Calculated properties

| formula | symmetry | functional | remark | ΔE_f [eV/atom] | measured |
|---|---|---|---|---|---|
| potassium zirconium sulfide KZrS2 | No. 166 | DFT-r2SCAN | - | -1.8 | - |
| silver antimonide Ag3Sb | No. 59 | DFT-PBE | doubtful: it includes the strain energy of another functional's geometry | 0.1 | formation enthalpy = 1.13 kJ/mol (powder, EMF of galvanic cells) |
| Lu3HgC | Pm-3m | DFT-r2SCAN | - | -0.5 | - |
| In2PN | No. 115 | PBE+D3 | - | 0.0 | - |
| cadmium mercury zinc selenide CdHgZnSe3 | No. 156 | PBE+D3(BJ) | doubtful: it includes the strain energy of another functional's geometry | -0.4 | - |
| EuMgIn3 | I-4m2 | DFT-PBE | - | -0.3 | - |
| In3Hf4N3 | R-3m | DFT-r2SCAN | - | -1.2 | - |
| Co3NiFe4 intermetallic | No. 229 | DFT (LDA) | doubtful: it includes the strain energy of another functional's geometry | 0.1 | - |
| ZnCo2O4 | P2/m | r2SCAN+U | - | -1.3 | - |
| K2La2MnTe5 | Cm | DFT-r2SCAN | - | -1.5 | - |
| TiRuAl | I4mm | DFT-r2SCAN | - | -0.7 | - |
| P4Se3S3Br6 | No. 146 | r2SCAN+D4 | - | -0.2 | - |